Computed values

NaCa2CsCl6 in R3, at the lattice parameters of NaSr2CsCl6 | GGA-PBEsol | theoretical bandgap: 5.0 eV
RbKAgSb in P-6m2 | HSE | theoretical bandgap: 0.3 eV
Fr2NiH4 in I4/mmm | HSE | theoretical bandgap: 2.5 eV
Cs2PaIBr5 in I4mm | HSE | theoretical bandgap: 3.3 eV
La8CoRu2 in C2/m | r²SCAN | theoretical bandgap: 0.0 eV
K2In2SiGe3O12 in P1 | HSE | theoretical bandgap: 4.6 eV
LaY2Co4Ga2 in C2/m, +2.25% uniaxial deformation along [001], cell otherwise fixed | PBEsol+DMFT | theoretical bandgap: 0.0 eV
Ag3PS4 (silver tetrathiophosphate) in I-42m | GW (G₀W₀@PBEsol) | theoretical bandgap: 1.9 eV [expt.: Ag3PS4 (Pmn21): band gap = 2.43 eV (powder, diffuse reflectance)]
Y2Cu3GaAl4 in P-4m2 | r²SCAN | theoretical bandgap: 0.0 eV
ZrMn2S6 in P-3m1 | HSE (remark: doubtful: the gap is so narrow that the bands may be crossed or inverted) | theoretical bandgap: 0.1 eV
Sr3Ca4Bi4 in Immm | HSE | theoretical bandgap: 0.0 eV
FeNi2Zn in P4/mmm | HSE | theoretical bandgap: 0.0 eV
TiPtSi in F-43m, P = 2 GPa | LDA (VWN) | theoretical bandgap: 0.9 eV
BiHfVO6 in P2_12_12 | DD-r2SCANH with spin-orbit coupling | theoretical bandgap: 4.3 eV
Eu2YbTaO6 in C2/m | HSE | theoretical bandgap: 1.4 eV
TiTa3O6 in R-3 | HSE | theoretical bandgap: 1.3 eV